[MACE-MPA-0 (machine-learned potential)] ScZrRuFe (F-43m): frequency of the lowest Γ-point optical mode (negative values denote imaginary frequencies) = 167.0 cm^-1
[mBEEF] Mg2Si (P4/nmm), (100) surface, 4.1 Å film: surface EA = 3.1 eV
[r2SCAN] Sr-Mg-Zn-In compound SrMg₂ZnIn (#107): heat of formation = -0.3 eV per atom
[r2SCAN+U shifted to the HSE06 gap] Mg(VO)₂(PO₄)₂ (#12): index of refraction for b-polarized light (589 nm) = 1.72, index of refraction at 21° to the a-axis for a wavelength of 589 nm = 1.74, refractive index n for 589 nm light polarised at 26° to the c axis = 1.85
[r2SCAN+SOC] copper magnesium aluminum selenide (CuMg₂AlSe₄) (#121), conduction-band electrons: Seebeck coefficient at 900 K and a carrier concentration of 1e+18 cm⁻³ = -427 uV/K, Seebeck coefficient at 900 K and a carrier concentration of 1e+19 cm⁻³ = -236 uV/K, Seebeck coefficient at 900 K and a carrier concentration of 1e+20 cm⁻³ = -92 uV/K
[PBEsol] Ga₇AlN₄P₄ (#156): heat of formation = -0.3 eV per atom
[r2SCAN+U] double perovskite Sr₂CoNbO₆ (#225): average on-site force constant of Sr = 103 N/m, average on-site force constant of Co = 445 N/m, average on-site force constant of Nb = 505 N/m, average on-site force constant of O = 215 N/m
[r2SCAN] tetragonal SnP: average QTAIM charge of Sn = 0.90 e, average QTAIM charge of P = -0.90 e
[r2SCAN] pyrochlore Er₂Ti₂O₇: √⟨u²⟩ per Cartesian component for Er at 0 K = 0.039 angstrom, √⟨u²⟩ per Cartesian component for Ti at 0 K = 0.045 angstrom, √⟨u²⟩ per Cartesian component for O at 0 K = 0.056 angstrom
[r2SCAN with HSE06 band edges] polar orthorhombic ZrO₂, Cu_{Zr}, in the growth limit that most favours this defect (remark: further charges may be stable): defect formation energy ΔHD,q (q = +1, EF = EV) = 2.26 eV, defect formation energy ΔHD,q (q = -1, EF = EV) = 4.56 eV, defect formation energy ΔHD,q (q = -2, EF = EV) = 6.47 eV, defect formation energy ΔHD,q (q = -3, EF = EV) = 10.18 eV
[r2SCAN] calcium silver vanadium oxide (CaAgVO₄) (#62): Bader volume averaged over Ag sites = 18.9 Å3, Bader volume averaged over Ca sites = 11.9 Å3, Bader volume averaged over V sites = 7.3 Å3, Bader volume averaged over O sites = 14.7 Å3
[r2SCAN] Mn-Rh compound MnRh₃ (#221): Mn 3d PDOS at EF (states/eV/Mn atom) = 0.51, Rh 4d PDOS at EF (states/eV/Rh atom) = 1.07
[r2SCAN] Cr8Al (I4/mmm), -1% uniaxial strain along [001]: cell length a = 8.585 angstrom, unit-cell edge length c = 2.801 angstrom, ρ_calc = 7.126 g/cc, average nearest-neighbor distance = 2.400 angstrom, shortest Cr nearest-neighbour distance = 2.310 angstrom, longest Cr–neighbour distance in the first coordination sphere = 2.994 angstrom
[r2SCAN+rVV10] gallium aluminum nitride (GaAl₃N₄) (#31): ρ_calc = 4.05 g/cc, energy above the convex hull of competing phases = 2 meV/atom, cohesion energy = 5.62 eV per atom
[r2SCANh] mercury cadmium telluride (HgCd₄Te₅) (#82): calculated band gap = 1.3 eV; vs measured: HgCd4Te5 (alloy, F-43m): band gap 1.05 eV (300 K, optical transmission)
[HSE06] Li₂Mg[B₆O₇(OH)₆]₂·2H₂O (#2): calculated band gap = 8.0 eV
[HSE06] strontium lanthanum aluminum oxide (Sr₃LaAl₃O₉) (#161): calculated minimum direct energy gap = 5.33 eV, ρ_calc = 4.10 g/cc
[PBEsol] Mg3MnO4 (Pmmm), +1.6% biaxial strain in the (010) plane: magnetization M = 0.0 μB/atom
[r2SCAN] magnesium lead tin sulfide (MgPb₃SnS₅) (#160), -3.6% [0001] uniaxial strain: cell length a = 4.132 angstrom, unit-cell edge length c = 48.98 angstrom, ρ_calc = 6.363 g/cc, average nearest-neighbor distance = 2.859 angstrom, shortest Pb nearest-neighbour distance = 2.940 angstrom, longest Pb–neighbour distance in the first coordination sphere = 2.975 angstrom
[r2SCAN+rVV10 shifted to the HSE06 gap] C₁₃SbN₂H₁₁Br₂ (#8): direct absorption edge (α = 1 μm⁻¹) = 2.98 eV, calculated energy difference ΔE (absorption onset minus band gap) = 0.11 eV, direct absorption edge (α = 10 μm⁻¹) = 3.03 eV, α_dir(589 nm) = 0.00 per μm, ideal solar cell efficiency for a 0.5 μm thick absorber with direct absorption only = 4.0 %
[HSE06] Al-Zn-In compound Al₃ZnIn₂ (#123): frequency of the lowest Γ-point optical mode (negative values denote imaginary frequencies) = 15.94 cm^-1
[PBEsol] tungsten vanadium oxide (WV₂O₆) (#5), ferromagnetic: cell length a = 9.814 angstrom, lattice constant b = 5.681 angstrom, unit-cell edge length c = 6.445 angstrom, ρ_calc = 3.528 g/cc, average nearest-neighbor distance = 1.788 angstrom, cell angle beta (conventional cell) = 90.18 deg; vs measured: WV2O6 (P42/mnm): density 6560 kg/m³
[N12] CdFeRh4Al2 (P4/mmm): calculated band gap = 0.0 eV
[r2SCAN] palladium telluride (Pd₃Te₂) (#155): C11 = 138 GPa, C12 = 84.2 GPa, C13 = 51.7 GPa, C33 = 132 GPa, C44 = 36.1 GPa, C14 = 7.5 GPa